Computed values

VASP (PBEsol with hybrid band edges) run on crystal of WSe2 grown at anion share 0.55 and a temperature of 1100 °C, with tantalum doping of 10^20.7 per cm³ finished: log10 of the holes per cm³ = 20.70, acceptor level = 0.158 eV, supersaturation = -0.0928 eV
DD-RSH-CAM with spin-orbit coupling run on CuBS2 in I-42d, #122 finished: calculated excess of the least direct gap over the band gap by DD-RSH-CAM = 0.00 eV
DFT-PBEsol run on ZrGa3 in I4/mmm, #139 finished: density of states within about 0.2 eV of the Fermi level = 0.276 states/eV per atom, mean Fermi velocity = 7.348 10⁵ m/s, Drude plasma energy (mean over directions) = 5.104 eV, Drude plasma energy (in the basal plane) = 5.246 eV, Drude plasma energy (along c) = 4.807 eV, resistivity times mean free path, ρλ (mean over directions) = 15.19 10⁻¹⁶ Ω m²
r²SCAN with spin-orbit coupling run on La2IrAs in Fm-3m, #225 finished: inversion energy by r2SCAN (negative if inverted) = 0.00 eV
PET-OMAD-S (machine-learned potential) run on TiMoN in I-4m2, #119 finished: elastic constant C44 = 90.44 GPa, Poisson's ratio (Hill average) = 0.294, longitudinal speed of sound in a polycrystal = 6.952 km/s, transverse speed of sound in a polycrystal = 3.757 km/s, elastic Debye temperature = 550.4 K
hybrid DFT (HSE06) run on AlOCl in Pmmn, #59 finished: calculated band gap = 7.28 eV
DFT (r2SCAN) run on ScAlO3 in P63/mmc finished: density = 3.85 g/cm³, energy above competing phases = 23 meV/atom, cohesive energy = 6.79 eV/atom [experiment: ScAlO3 (perovskite, Pnma): density 4.28 g/cm³]
DFT (r2SCAN) run on NaCu4Te3 in P-6m2, #187 finished: energy of formation = -0.27 eV per atom
DFT (r2SCAN) run on Ni6GeSi2 in P-62c, #190 finished: density = 8.02 g/cm³, energy above competing phases = 9 meV/atom, cohesive energy = 5.01 eV/atom, states at Fermi level = 0.29 per eV per atom
DFT (r2SCAN) run on Ti2Co3Al in P6_3/mmc, #194 finished: volume = 12.8 Å³ per atom
DFT (r2SCAN) run on Pt, (001) biaxial strain, ε = -1.2% finished: calculated band gap = 0.00 eV [experiment: unstrained Pt (Fm-3m): band gap 0 eV (a metal, no gap)]
r²SCAN+rVV10 with independent particles and r²SCAN+rVV10's gap run on Ca2SbI in R-3m, #166, gap: own, wavelength: 589, thickness: 500 finished: electronic permittivity by independent particles = 6.71